Y<sub>2</sub>Pd<sub>4</sub>Al<sub>5</sub> in Fmmm; r²SCAN (remark: metallic, and in good metals electrons carry most of the heat); bulk over shear modulus 1.89; longitudinal sound speed 5.65 km/s; transverse sound speed 3.15 km/s; mean sound speed 3.50 km/s; Debye temperature 396 K; minimum lattice thermal conductivity 0.96 W/(m K)
Y<sub>3</sub>Se<sub>2</sub> in R-3c; HISS; density of states within about 0.2 eV of the Fermi level 0.601 states/eV per atom
Zn<sub>2</sub>SnSiAs<sub>4</sub> (001) surface in I-4, outermost layer a half layer of As, subsurface ZnSi, from the bulk band edges; HSE06; surface ionization energy 5.59 eV
LaBi<sub>3</sub>, (100) slab, ~9 Å slab cut parallel to {110} of the tetragonal parent structure, with Sb occupying the outermost Bi sites; PBEsol; density of states within about 0.2 eV of the Fermi level 0.627 states/eV per atom
LaAg<sub>2</sub>BiO<sub>2</sub>Se<sub>2</sub> in P4mm; HSE06 + SOC; undoped Seebeck coefficient (a, 600 K) -452 μV/K; undoped Seebeck coefficient (a, 900 K) -328 μV/K; undoped Seebeck coefficient (c, 600 K) -688 μV/K; undoped Seebeck coefficient (c, 900 K) -448 μV/K
SrPdGe<sub>3</sub> in I4mm; r²SCAN; plasma frequency 5.07 eV; rms Fermi velocity 7.90 ×10⁵ m/s; resistivity times mean free path 16.1 ×10⁻¹⁶ Ω m²; lowest plasma frequency 4.16 eV; highest plasma frequency 5.47 eV; resistivity times mean free path along best axis 14.5 ×10⁻¹⁶ Ω m²
CaTe2O5 in P21/c; r2SCAN0; theoretical band gap 5.86 eV
AuP<sub>3</sub> in Pmmn; r²SCAN; volume 19.4 Å³ per atom
La<sub>5</sub>Rh<sub>2</sub>Pd<sub>2</sub> in Cmce; r²SCAN; mean Bader basin volume (La) 23.4 Å³; mean Bader basin volume (Rh) 27.1 Å³; mean Bader basin volume (Pd) 31.3 Å³
HoCuS<sub>2</sub> in Pnma, hydrogen at an interstitial site; DD-RSH-CAM (remark: 4f levels left out); transition level above valence band (+1/-1) 1.94 eV; transition level below conduction band (+1/-1) 1.09 eV
Pb<sub>4</sub>SnS<sub>5</sub> in R-3m, [11-20]–[1-100] shear strain: +6.75%; SOGGA; theoretical band gap 0.00 eV [lab value: unstrained Pb0.8Sn0.2S (alloy, Pnma): band gap = 1.22 eV (295 K, diffuse reflectance)]
Cu<sub>2</sub>GaAlO<sub>4</sub> in P-3m1, (0001)-plane biaxial strain: +0.8%; LDA; energy relative to the unstrained cell 1.289 meV/atom; mean in-plane stress, positive in tension 2.517 GPa
CuInAl in P4/nmm; r²SCAN; resistivity times mean free path along worst axis 12.2 ×10⁻¹⁶ Ω m²
La2Pt3Ga in Fmmm; r²SCAN; colour CIELAB (L*) 72; colour CIELAB (a*) 3; colour CIELAB (b*) -2; colour CIELAB (C*) 3
Y<sub>7</sub>BeIn<sub>8</sub>Te<sub>16</sub> in C2; r²SCAN; bulk modulus 31 GPa
SrGdAgSe2S in Cmcm; r2SCAN+rVV10; Neel temperature 1.4 K; mean field temperature 2.6 K; Curie Weiss temperature -2.5 K